First-principles data

DFT (r2SCAN) run on MgRuPtGa in Pmmm finished: average volume per atom = 14.4 Å3/atom
DFT (r2SCAN) run on cubic K₃LiO₂ in Pn3̄m, #224 finished: average volume per atom = 19.2 Å3/atom
DFT (r2SCAN) run on rhombohedral Ag₃SF in R3, #146 finished: average volume per atom = 19.3 Å3/atom
DFT (r2SCAN) run on tetragonal Ni₅Cu₂SiB₂ in P4/mbm, #127 finished: average volume per atom = 9.8 Å3/atom
DFT (r2SCAN) run on cubic spinel CdIn₂O₄ finished: average volume per atom = 13.9 Å3/atom [expt.: volume = 13.75 Å³/atom (diffraction)]
r2SCAN+U run on triclinic ZnNi₉O₁₀ in P1̄, #2 finished: average volume per atom = 9.2 Å3/atom
DFT (r2SCAN) run on cubic Ra₂SrTeO₆ in Fm3̄m, #225 finished: average volume per atom = 16.4 Å3/atom
DFT (r2SCAN) run on hexagonal RaTcH₉ in P6₃/mmc, #194 finished: average volume per atom = 11.1 Å3/atom